DFT results

At the r²SCAN+rVV10 level, C6H4F2 (P21/c) shows a formation energy of -0.35 eV/atom.

At the r²SCAN+SOC level, electrons in the conduction band of Na2N2H18B12 (P-3m1) shows a Seebeck coefficient at 600 K (doping 1e+18 per cm³) of -492 μV/K, a Seebeck coefficient at 600 K (doping 1e+19 per cm³) of -296 μV/K and a Seebeck coefficient at 600 K (doping 1e+20 per cm³) of -123 μV/K.

According to r2SCAN, Rh2CoGa (Fm-3m) has a site moments (Rh) of 0.50 μB, a site moments (Co) of 2.17 μB and a site moments (Ga) of -0.03 μB.

At the r2SCAN level, W0.79Ta0.21 glass (remark: a learned potential made the glass; some cells are partly ordered; this method failed its lab check) shows a total thermal conductivity (600 K) of 11.2 W/(m K).

At the HSE06 level, hafnium titanium rhodium phosphide (Hf3TiRh4P4) (P-43m) shows a calculated band gap of 1.73 eV.

At the r²SCAN with HSE06 band edges level, the point defect V_P in Ga4As3P (P-43m) (remark: further charges may be stable) shows a zero phonon line (hole capture at charge 0) of 0.85 eV, a relaxation energy (hole capture at charge 0) of 0.45 eV, a mean phonon energy (hole capture at charge 0) of 14 meV, a lower bound on the Huang Rhys factor (hole capture at charge 0) of 32.4, a classical barrier to nonradiative capture (hole capture at charge 0) of 0.08 eV and an emission peak if radiative (hole capture at charge 0) of 0.39 eV.

At the r2SCAN level, magnesium zinc yttrium silicide (MgZn3Y2Si4) (Fmmm) shows a mean distance from Zn to its 8 nearest neighbours of 2.713 Å.

At the r2SCAN level, InPF6 (R-3m) shows an electrons per atom (filled shells, F 2p) of 5.5 and a band centre from the valence band top (filled shells, F 2p) of -4.36 eV.

At the r2SCAN level, NaCaCdInBr6 (R3) shows a mean electron effective mass of 0.66 m_e.

At the r2SCAN level, the Nb-Ga compound Nb2Ga3 (P4/m) shows an absorption of a small sphere in water (400 to 700 nm) of 13 μm²/μm³ and an absorption of a small sphere in water (700 to 1350 nm) of 4.9 μm²/μm³.

According to r²SCAN+rVV10, C2H6N4S (C2/c) has a volume of 9.2 Å³/atom. When it is measured, the volume is 9.82 Å³/atom (295 K, diffraction).

At the GW (G₀W₀@r²SCAN) level, TeF4 (P212121) shows a calculated least direct gap of 7.64 eV, a quasiparticle weight at valence top of 0.81, a quasiparticle weight at conduction bottom of 0.84, a calculated band gap with spin-orbit coupling of 7.48 eV and a calculated least direct gap with spin-orbit coupling of 7.48 eV.

At the r2SCAN level, AuSn (Fm-3m) shows an elastic constant (C11) of 155 GPa, an elastic constant (C12) of 45.8 GPa and an elastic constant (C44) of 0.7 GPa.

At the r²SCAN with HSE06 band edges level, a film of TiC on Ge(111) (remark: this method failed its lab check) shows an electron barrier of 0.70 eV and a hole barrier of -0.05 eV.

At the r²SCAN+U level, CsAgNpBr5 (C2/c) shows a formation energy of -1.60 eV/atom.

According to r²SCAN+rVV10, amorphous Se0.56Sb0.3Ge0.07S0.07 (remark: a learned potential made the glass; this method failed its lab check; its conductivities tend to be low) has a Allen-Feldman thermal conductivity (600 K) of 0.163 W/(m K).